First-principles data

RbMn$_{3}$Sb$_{5}$ (P6/mmm) | r²SCAN+rVV10 | formation energy: -0.22 eV per atom
Tl$_{3}$USn$_{2}$S$_{6}$ (C2/m) | r²SCAN+rVV10 | electron effective mass: 4.50 electron masses
Li2Cu2TiS4 (I-42m) | DFT-HSE06 | volume: 19.0 Å³ per atom
Sc$_{2}$Pd$_{3}$Ag (P4mm) | SevenNet-0 (machine-learned potential) | volume: 17.5 Å³ per atom
Hf$_{3}$SnO$_{8}$ (021) (P2) | DFT-r2SCAN | surface energy: 1.61 J/m²
Na$_{3}$MnAs$_{2}$ (Ibam) | DFT-r2SCAN | shear modulus: 10.8 GPa | Young's modulus: 27.8 GPa | Poisson ratio: 0.29 | density: 3.17 g/cm³ | hydrostatic bulk modulus: 17.6 GPa | universal anisotropy index: 3.2
Ho2Al3Si2 (C2/m), (010) surface, ending in Ho2Al3Si2 over Ho2Al3Si2 | DFT-r2SCAN | surface energy: 1.37 J/m²
RbCr(SO$_{4}$)$_{2}$ (P-3) | DFT-HSE06 | theoretical band gap: 5.01 eV
CaGdNi$_{2}$Zn (Imm2) | DFT-r2SCAN | electrons per atom (filled shells, Zn 3d): 10 | band centre from the Fermi level (filled shells, Zn 3d): -7.30 eV
chalcopyrite BeSiN2 (I-42d) | PET-MAD-S 1.6 (machine-learned potential) | volume: 8.3 Å³ per atom; vs expt.: BeSiN2 (Pna21): volume 8.36 Å³/atom (diffraction)
LuZrRu$_{2}$ (Fm-3m) | DFT-r2SCAN | magnetic moment: 0.00 μB per atom
NaAl$_{11}$O$_{17}$ (R3m) | DFT-r2SCAN | field gradient Vzz (Na): -1.11 ×10²¹ V/m² | field gradient's asymmetry (Na): 0.00 | quadrupole coupling size (Na): 2.78 MHz | highest NQR line (Na): 1.39 MHz
YP$_{3}$O$_{9}$ (C222$_{1}$) | DFT-r2SCAN | electron mass (along c): 0.51 m_e | electron mass (along a): 0.55 m_e | electron mass (along b): 0.59 m_e
Hf$_{2}$TaN$_{2}$ (R3m) | DFT-HSE06 | theoretical band gap: 0.00 eV
Lu$_{6}$WO$_{12}$ (R-3), at 300 K | DFT-r2SCAN | lattice thermal conductivity (a): 3.6 W/(m K) | lattice thermal conductivity (b): 3.6 W/(m K) | lattice thermal conductivity (c): 4.8 W/(m K)
YVSi (P4/nmm) | DFT-r2SCAN | nearest neighbours (V–Si): 2.55 Å | nearest neighbours (Y–Si): 2.90 Å